formula, symmetry, system, method, remark, result, observed
moly disilicide (MoSi2), Pnma, -, r²SCAN, -, E_hull 8 meV per atom; cohesive energy E_c 5.45 eV per atom; density of states at the Fermi energy 0.07 per eV per atom; bare electronic specific heat coefficient γ 0.54 mJ/(mol K²); ρ 5.98 g/cm3, "MoSi2 (I4/mmm): Sommerfeld coefficient = 0.57 mJ/(mol K²) (low-temperature specific heat), density = 6.3 g/cm³ (theoretical (full) density)"
Cr5MnIr6, Immm, -, r²SCAN, -, cohesive energy E_c 5.57 eV per atom; density of states at the Fermi energy 1.14 per eV per atom; bare electronic specific heat coefficient γ 32.3 mJ/(mol K²); ρ 14.93 g/cm3; formation energy with SOC -0.287 eV per atom, -
La4S7, I-42m, -, r²SCAN, -, E_hull 75 meV per atom; cohesive energy E_c 5.55 eV per atom; density of states at the Fermi energy 0.09 per eV per atom; bare electronic specific heat coefficient γ 2.3 mJ/(mol K²); ρ 4.80 g/cm3, -
PdCrO2, R-3m, -, r²SCAN, -, E_hull 0.0 meV per atom; cohesive energy E_c 5.01 eV per atom; density of states at the Fermi energy 0.13 per eV per atom; bare electronic specific heat coefficient γ 1.20 mJ/(mol K²); ρ 7.08 g/cm3, "Sommerfeld coefficient = 1.4 mJ/(mol K²) (in the antiferromagnetic state, from 0.35 to 4 K, by heat capacity, on a polycrystal)"
Ga3NiZr2, Cm, -, "r2SCAN, harmonic", -, "first phonon band gap edge ratio from r2SCAN (upper/lower, 1 when there is no gap) 1; zero-point vibrational energy (ZPVE) from the r2SCAN meta-GGA 31.1 meV per atom; S_vib(298 K, r2SCAN) 196.8 J/(mol K)", -
Zn9Sr2Ba, R-3m, -, r²SCAN, -, E_hull 72 meV per atom; cohesive energy E_c 1.75 eV per atom; density of states at the Fermi energy 0.44 per eV per atom; bare electronic specific heat coefficient γ 12.5 mJ/(mol K²); ρ 5.95 g/cm3, -
BaRh2P2, C2/c, -, r²SCAN, -, E_hull 12 meV per atom; cohesive energy E_c 5.03 eV per atom; density of states at the Fermi energy 0.35 per eV per atom; bare electronic specific heat coefficient γ 4.15 mJ/(mol K²); ρ 6.76 g/cm3, "BaRh2P2 (I4/mmm): Sommerfeld coefficient = 9.2 mJ/(mol K²) (from 0.5 to 1.0 K, by heat capacity, on single crystals)"
Sn2Co2Ba, I4/mmm, -, PBEsol+DMFT, -, γ_el 31.120 mJ/(mol K²), -
caesium hexafluorohafnate (Cs2HfF6), P-3m1, -, r²SCAN, -, constant-volume heat capacity at 50 K 86.4 J/(mol K); constant-volume heat capacity at 100 K 135.9 J/(mol K); constant-volume heat capacity at 200 K 180.0 J/(mol K); constant-volume heat capacity at 298 K 199.8 J/(mol K); constant-volume heat capacity at 600 K 217.8 J/(mol K); constant-volume heat capacity at 1000 K 221.4 J/(mol K), -
cubic tripotassium bismuthide (K3Bi), -, -, "r2SCAN+rVV10, quasi-harmonic to first order, at constant pressure, with the electrons' part, if any", -, constant-pressure heat capacity C_p at 300 K computed with the r2SCAN functional 106.0 J/(mol K), -
PtPd4Ni5, P4/mmm, -, r²SCAN, -, E_hull 49 meV per atom; cohesive energy E_c 4.53 eV per atom; density of states at the Fermi energy 1.24 per eV per atom; bare electronic specific heat coefficient γ 29.1 mJ/(mol K²); ρ 11.72 g/cm3; formation energy with SOC 0.003 eV per atom, -
Pd4Zr2HfP4, Pm, -, r²SCAN, -, E_hull 11 meV per atom; cohesive energy E_c 5.38 eV per atom; density of states at the Fermi energy 0.10 per eV per atom; bare electronic specific heat coefficient γ 2.8 mJ/(mol K²); ρ 8.18 g/cm3; formation energy with SOC -1.045 eV per atom, -
Ru4Y3Sb, R-3m, -, PBEsol+DMFT, -, γ_el 10.720 mJ/(mol K²), -
cobalt digermanide (CoGe2), I4/mcm, -, PBEsol+DMFT at 600 K with a fixed double counting, -, "minimum of the magnetic-ion character at the VBM and at the CBM (DMFT, 0 if gapless or if the gap is set by a wide band) 0.00 %; electronic heat capacity coefficient by DMFT 4.08 mJ/(mol K²)", -
amorphous Ta48Ti26W26 oxide, -, -, r2SCAN+rVV10, a learned potential made the glass, vibrational entropy at 300 K 2.42 k_B per atom; vibrational zero-point energy 73.4 meV per atom, -
Y3C4, P4/mnc, -, r²SCAN, -, E_hull 0.0 meV per atom; cohesive energy E_c 6.59 eV per atom; density of states at the Fermi energy 0.20 per eV per atom; bare electronic specific heat coefficient γ 3.36 mJ/(mol K²); ρ 4.96 g/cm3, -
GaCoPt, C2/m, -, PBEsol+DMFT, -, γ_el 23.517 mJ/(mol K²), -
"B0.44C0.56:H glass (25 at.% H, mass density 2.004 g cm⁻³)", -, -, r2SCAN+rVV10, a learned potential made the glass, vibrational entropy at 300 K 0.724 k_B per atom; vibrational zero-point energy 180 meV per atom, -
Ir7Ti4Ge6, Im-3m, -, r²SCAN, -, E_hull 30 meV per atom; cohesive energy E_c 6.05 eV per atom; density of states at the Fermi energy 0.27 per eV per atom; bare electronic specific heat coefficient γ 10.9 mJ/(mol K²); ρ 12.71 g/cm3; formation energy with SOC -0.626 eV per atom, -
Eu2SAt2, R-3m, -, r2SCAN+rVV10, -, E_hull 45 meV per atom; density of states at the Fermi energy 0.13 per eV per atom; bare electronic specific heat coefficient γ 1.55 mJ/(mol K²); ρ 6.98 g/cm3; formation energy with SOC -1.818 eV per atom, -
half-Heusler TiNiSn, F-43m, -, PET-OMAD-S (machine-learned potential), -, min. optical phonon freq. at Γ (imag. as negative) 225.7 cm^-1; coefficient of linear expansion at 300 K averaged over the three principal axes 9.015 ppm/°C; Gruneisen gamma at 300 K 1.480; heat capacity at 300 K under constant pressure 69.99 J/(mol K); third-law entropy at 298.15 K 87.87 J/(mol K), "linear thermal expansion coefficient = 10.3 10⁻⁶/K (cubic half-Heusler, 295 K, temperature-dependent powder X-ray diffraction)"
Nb4Ta3Mo2, P-3m1, -, PBEsol+DMFT, -, γ_el 20.781 mJ/(mol K²), -
Ti2S, P-3m1, on the lattice of Zr2S, PBEsol+DMFT, -, γ_el 5.850 mJ/(mol K²), -
NiFeGe, P21/m, -, r²SCAN, -, E_hull 65 meV per atom; cohesive energy E_c 4.52 eV per atom; density of states at the Fermi energy 0.41 per eV per atom; bare electronic specific heat coefficient γ 2.88 mJ/(mol K²); ρ 8.45 g/cm3, -